formula & space group & case & functional & remark & result & lab value \\
\hline
Nb5Mo & P4/mmm & - & r²SCAN & - & density of states within about 0.4 eV of the Fermi energy 1.164 states/eV per atom & - \\
rutile TiO2 & P42/mnm & Mg on Ti's site next to interstitial H & HSE & sensitive to the host's soft mode & metastable (−1/0) CTL above the VBM 0.28 eV; metastable (−1/0) CTL below the CBM 3.10 eV & - \\
Cu4Al3 & R3 & - & HSE & - & density of states within about 0.2 eV of the Fermi energy 0.217 states/eV per atom & - \\
ordered Hf$_{0.5}$Ti$_{0.5}$Au$_2$ & P4/mmm & - & r²SCAN & - & Hf 5d projected DOS at the Fermi level (states/eV per Hf atom) 0.88; Ti 3d projected DOS at the Fermi level (states/eV per Ti atom) 1.05; Au 5d projected DOS at the Fermi level (states/eV per Au atom) 0.060 & - \\
La$_2$MgCoAl & P4/mmm & - & r²SCAN & - & per-atom electron population of the occupied La(5d) states 2.4; occupied La 5d band center relative to the Fermi level -1.91 eV; per-atom electron population of the occupied La(4f) states 0.2; occupied La 4f band center relative to the Fermi level -1.37 eV; per-atom electron population of the occupied Co(3d) states 8.0; occupied Co 3d band center relative to the Fermi level -2.03 eV & - \\
CaLuO(BO$_3$) & Pnma & at 600 K & r²SCAN & - & 3rd-order/2nd-order force ratio in percent for thermal displacements with classical statistics 19; four-phonon percentage of the total scattering rate of heat-carrying phonons 18; 100 × κ$_C$/(κ$_P$ + κ$_C$) 30 & - \\
LaSi$_2$/InAlAs$_2$(001) interface & - & - & r²SCAN with HSE06 band edges & this method failed a lab check: a barrier's change between two contacts on one III–V crystal; this method failed a lab check: a barrier's change between two nitrides or other such compounds on Si or Ge & electron Schottky barrier 0.321 eV; hole Schottky barrier 1.04 eV & - \\
RuP$_3$ & P$\bar{1}$ & - & r²SCAN & - & effective hole mass along a direction 23° from the a axis 0.78 m0; hole effective mass m$_h$* at 42° from [010] 2.9 m0; effective mass of holes at 23° to the ab-plane normal 6.2 m0 & - \\
Nb$_4$NiSi & P4/mcc & - & r²SCAN & - & computed energy band gap 0.00 eV & band gap = 0 eV (a metal, no gap) \\
Al$_7$Se$_{10}$ & R32 & - & r²SCAN+rVV10 & - & number of interstitial electrons per formula unit 0.39 & - \\
VCo2Pt2 & Cmcm & - & r²SCAN & - & electronic density of states at the Fermi level N(E$_F$) 0.63 per eV per atom & - \\
In$_{0.5625}$Ga$_{0.4375}$As$_{0.5}$P$_{0.5}$/In$_{0.6875}$Al$_{0.3125}$As$_{0.5625}$P$_{0.4375}$ interface on a (001) InP substrate & - & - & HSE06 + SOC & - & conduction band offset E$_c$(second layer) − E$_c$(first layer) 0.248 eV; valence band offset E$_v$(first layer) − E$_v$(second layer) 0.148 eV; computed band gap E$_g$ of the first layer 1.000 eV; computed band gap E$_g$ of the second layer 1.395 eV & - \\
NbPd & P4/nmm & - & RPA@r²SCAN & - & enthalpy of formation -0.33 eV/atom & - \\
InGa2TiBr6 & P-1 & - & r²SCAN+U+rVV10 & - & electron effective mass along an axis tilted 16 degrees from [110] 2.2 m0; effective electron mass at 13° to the ab-plane normal 2.7 m0; electron effective mass along an axis tilted 9 degrees from [1$\bar{1}$0] 4.7 m0 & - \\
single-layer MoS$_2$ covered by a-Nb$_{0.9}$Si$_{0.1}$O$_{2.45}$ & - & - & r²SCAN with hybrid band edges & a learned potential made the glass; this method failed its lab check & conduction band offset E$_c$(insulator) − E$_c$(semiconductor) 0.365 eV; valence band offset E$_v$(semiconductor) − E$_v$(insulator) 2.767 eV & - \\
Ti$_6$AgIn & Pm$\bar{3}$ & at 1.5 GPa & AM05 & - & volume per atom 16.6 Å^3/atom & - \\